Calculated properties

r²SCAN gives body-centered tetragonal In (under biaxial strain of +3% in the (100) plane, other dimensions fixed) an electronic density of states near the Fermi level (within about 0.2 eV) of 0.422 states/eV per atom, an avg. Fermi velocity vF of 15.82 10⁵ m/s, a Drude plasma energy ħω_p averaged over directions of 10.16 eV, a directionally averaged resistivity–mean free path product of 7.762 10⁻¹⁶ Ω m² and an average in-plane stress (σxx + σyy)/2 (tensile > 0) of 2.327 GPa. Experimentally, unstrained In (I4/mmm) has a plasma energy of 10.9 eV (unrestricted Drude plus two-Lorentz fit).

r²SCAN gives Ba6ZrO8 (space group Fm-3m) (+4.5% [110]/[001] shear strain) a calculated smallest valence-to-conduction band gap at the same k-point of 3.000 eV.